Formula & Symmetry & Case & Theory & Remark & Result & measured \\
\hline
orthorhombic Rb2O2 & #71 & - & r²SCAN shifted to the HSE06 gap & - & refractive index at long wavelengths 1.61; electronic permittivity 2.58; refractive index at 589 nm 1.63; birefringence at long wavelengths 0.118; birefringence at 589 nm 0.128; Abbe number 32 & - \\
monoclinic Cs2YbBrCl3 & #12 & - & HSE06 hybrid DFT & - & volume 38 Å³/atom & - \\
Ti4Mn5FeSi2 & P2/m & - & r2SCAN meta-GGA & the magnetic order is undecided & largest atomic moment 2.50 μB; magnetisation 0.65 T; size of the spin polarisation at Fermi level 15 % & - \\
monoclinic Ba2Cu2Sn & #15 & - & r2SCAN meta-GGA & - & mean Bader basin volume (Ba) 28.2 Å³; mean Bader basin volume (Cu) 22.6 Å³; mean Bader basin volume (Sn) 37.9 Å³ & - \\
monoclinic CsTiBr3 & #12 & at 300 K & r²SCAN+U+rVV10 & - & lattice thermal conductivity within one 100 nm grain (a) 0.39 W/(m K); lattice thermal conductivity within one 100 nm grain (b) 0.41 W/(m K); lattice thermal conductivity within one 100 nm grain (c) 1.5 W/(m K) & - \\
tetragonal Zr4TaC4(100) surface & #87 & 7.3 Å film & r2SCAN meta-GGA & - & mean distance to the nearest neighbour 2.162 Å; distance between the film's outermost nuclei 6.516 Å; shortest distance between two atoms 2.029 Å & - \\
Ag3SbSe4 & Pmn21 & Cr on Sb's site, in the growth that favours it most & r²SCAN+rVV10 with HSE06 band edges & - & formation energy with Fermi level in mid gap 1.25 eV & - \\
LiAlSiO4·H2O & Pna21 & - & r²SCAN shifted to the HSE06 gap & - & onset of direct absorption at 1 per μm 7.84 eV; theoretical onset above band gap 1.15 eV; onset of direct absorption at 10 per μm 8.30 eV; direct absorption at 589 nm 0.00 per μm; efficiency of an ideal solar cell 0.5 μm thick by direct absorption 0.0 % & - \\
TiTaNbRh & F-43m & - & PET-OMAD-S (machine-learned potential) & - & shear modulus (Hill average) 69.47 GPa; Young's modulus (Hill average) 184.9 GPa; elastic constant C11 303.3 GPa; elastic constant C12 122.0 GPa; elastic constant C44 58.06 GPa; Poisson's ratio (Hill average) 0.331 & - \\
Ba4Pb3Ti4Nb4O24 & P-3m1 & (01-12) surface & r2SCAN meta-GGA & - & work function 3.4 eV & - \\
Hf2TiRh3 & P4/mmm & - & r2SCAN meta-GGA & - & formation energy -0.8 eV/atom & - \\
ZrSi2 & Cmcm & - & PET-OMat-S (machine-learned potential) & - & volume 17 Å³/atom & volume 16.71 Å³/atom (diffraction) \\
rhombohedral Zr3MnCo7Ir & #160 & - & r2SCAN meta-GGA & - & sizes of spin moments (with spin-orbit coupling, Mn) 3.97 μB; sizes of spin moments (with spin-orbit coupling, Ir) 0.40 μB; net spin moment (with spin-orbit coupling) 12.78 μB per formula unit & - \\
tetragonal MgZrO3 & #99 & - & DFT-LDA & - & electron effective mass 0.41 m_e & - \\
orthorhombic Ta2W3Mo & #65 & - & r2SCAN meta-GGA & - & states at the Fermi level 0.41 per eV per atom & - \\
rhombohedral Cs2Cu3ZnF12 & #166 & - & r2SCAN meta-GGA & - & states at the Fermi level 0.24 per eV per atom & - \\